| Formula | Space group | System | Functional | Electronic specific-heat coefficient γ [mJ/(mol K²)] | experimental value |
|---|---|---|---|---|---|
| TaMoN | P4/nmm, tetragonal | - | PBEsol+DMFT | 1.839 | - |
| CoNi₃GeSi₃ | R3, rhombohedral | biaxial ε∥ = +1.5%, (0001) plane | PBEsol+DMFT | 6.872 | - |
| Mo₂N | R-3m, rhombohedral | - | PBEsol+DMFT | 4.746 | - |
| FeS | P6₃/mmc, hexagonal | - | PBEsol+DMFT | 11.020 | FeS (P4/nmm): Sommerfeld coefficient 3.8 mJ/(mol K²) (from 0.4 to 15 K, from the heat capacity, on crystals) |